* orthorhombic ruthenium diboride: r2SCAN meta-GGA highest phonon energy 100 meV
* BP(110) on CuInTe2(110): r2SCAN+rVV10 work of separation 0.924 J/m², shortest distance across 2.18 Å, interface dipole 0.812 eV
* CsNaMoS4 (space group P21/m): r2SCAN+rVV10 energy above hull 34 meV/atom, cohesive energy 3.95 eV/atom, density 3.19 g/cm³
* Th3P4-type Gd3S4: r2SCAN meta-GGA quadrupole coupling size (S) 2.67 MHz, highest NQR line (S) 1.34 MHz
* rhombohedral Ba2CN2O (space group No. 166), in the Sr2CN2O lattice: r2SCAN meta-GGA computed smallest direct gap 2.845 eV
* tetragonal Ta4MoWFe2 (space group No. 123), 2:2 superlattice: DFT-LDA computed band gap 0.00 eV
* Mg2SnSiN4 (space group I-42m), temperature: 300: Boltzmann equation in PET-MAD, on a structure that the potential relaxed and DFT didn't share of the lattice thermal conductivity that is tunnelling between modes at 300 K by the Boltzmann equation in a learned potential 0.41 %, share of the heat-carrying phonons' scattering that is by four-phonon collisions at 300 K by the Boltzmann equation in a learned potential 1.8 %, free path beyond which half of the heat is carried at 300 K by the Boltzmann equation in a learned potential 243.2 nm, lattice thermal conductivity along a at 300 K by the Boltzmann equation in a learned potential 53.59 W/(m K), lattice thermal conductivity along b at 300 K by the Boltzmann equation in a learned potential 53.59 W/(m K), lattice thermal conductivity along c at 300 K by the Boltzmann equation in a learned potential 42.29 W/(m K)
* Pt5ZnP (space group P4/mmm): r2SCAN meta-GGA mean phonon frequency (Pt) 115 cm-1, mean phonon frequency (Zn) 131 cm-1, mean phonon frequency (P) 296 cm-1
* tetragonal EuIrGe3 (space group No. 107): HSE06+D3 net magnetic moment 1.38 μB/atom; vs observed: saturation moment per atom 1.4 μB (single crystal, in a saturating field, high-field magnetization)
* Sr4Ti4O11 (space group Amm2), (100) surface, ending in Ti2O3 over 2 O and, on the other side, ending in 2 O over 2 Sr: r2SCAN meta-GGA mean surface energy 1.10 J/m², mean tensile surface stress averaged over directions 1.4 N/m
* La2IrPdAs2O2 (space group P-4m2), (001) surface, ending in La over 2 O and, on the other side, ending in As over IrPd: r2SCAN meta-GGA mean surface energy 0.99 J/m², mean tensile surface stress averaged over directions 0.3 N/m
* Sn2TeSe6 (space group C2/m): r2SCAN+rVV10 energy above hull 8 meV/atom, cohesive energy 3.14 eV/atom, density 5.74 g/cm³, formation energy with spin-orbit coupling -0.285 eV/atom